Calculated properties

AgWSbO6 (P-31c) / r²SCAN / maximum phonon wavenumber 769 1/cm / arithmetic mean of the phonon frequencies 357 1/cm / T_D derived from the average phonon frequency 685 K / largest frequency gap in the phonon band structure 98 1/cm / ZPE 66.4 meV per atom / c_v at 298 K 0.332 J g⁻¹ K⁻¹
La4BiPS2 (P2/m) / r²SCAN+rVV10 / E_f -1.97 eV atom⁻¹
SrGd2O4 (Pnma) / r²SCAN / E_f -3.51 eV atom⁻¹
Pd3GaAs (Pmc21) / r²SCAN / ε_2^inter(3 eV) 12 / ε_2^inter(5 eV) 5.3
Ti4Co3Rh (R-3m) / r²SCAN / Bader volume averaged over Ti sites 9.8 Å^3 / Bader volume averaged over Co sites 16.5 Å^3 / Bader volume averaged over Rh sites 21.3 Å^3
C10H13NO2S (P-1) / r²SCAN+rVV10 / distance to the convex hull 207 meV per atom / E_coh 4.65 eV atom⁻¹ / crystal density 1.40 g/cm³
CaMgAg (Pnma) / r²SCAN / plasma frequency ω_p 4.72 eV / Fermi-surface rms average of v_F 6.43 ×10⁵ m/s / bulk resistivity × electron mean free path 15.3 ×10⁻¹⁶ Ω m² / ħω_p,min 4.30 eV / maximum Drude plasma frequency 5.13 eV / resistivity–mean free path product along the best axis 12.9 ×10⁻¹⁶ Ω m²
WO3 (Cmcm) / r²SCAN / elastic stiffness constant C11 217 GPa / elastic stiffness constant C12 109 GPa / elastic stiffness constant C13 113 GPa / elastic stiffness constant C22 209 GPa / elastic stiffness constant C23 97.6 GPa / elastic stiffness constant C33 413 GPa
Ca5MgZn2 (I4/mcm), (110) surface, ending in Ca4Zn2 over Zn / r²SCAN / vacuum work function 3.01 eV
NbV2Pt (P42/mmc) / r²SCAN / unscreened free-carrier plasma energy ħω_p 2.60 eV / smallest eigenvalue of the unscreened plasma frequency tensor 2.14 eV / lowest plasmon frequency 14.02 eV / localised surface plasmon Q factor (−ε_1/ε_2) for 633 nm light 0.13 / solar absorptance of an opaque sample 35 % / fraction of daylight transmitted by a 10-nm-thick film 13 %
MgTi2(PO4)3 (R-3c) / r²SCAN / total magnetic moment per atom 0.06 μ_B/atom
TaPO5 (P4/nmm), under 5 GPa pressure / r²SCAN / cell volume per atom 11.5 Å³ per atom; vs experiment: TaPO5 (P21/c) at ambient pressure: volume 14.08 Å³/atom (diffraction)